DFT results

(NH4)3Cu4F11 (C2)
functional: r2SCAN+U
computed min. direct gap: 2.95 eV

Cs2Li2FeO4 (P-1)
functional: HSE06
computed min. direct gap: 2.53 eV

Hf2ZrSiO8 (I-42m)
functional: HSE06
computed min. direct gap: 5.94 eV

Ag2InGaTe4 (I-4)
functional: HSE06
computed min. direct gap: 1.13 eV
computed band gap in the presence of spin-orbit coupling: 0.90 eV
computed minimum direct band gap with spin-orbit coupling: 0.90 eV
measured: AgGa0.5In0.5Te2 (alloy, I-42d): band gap = 1.14 eV (film, optical absorption)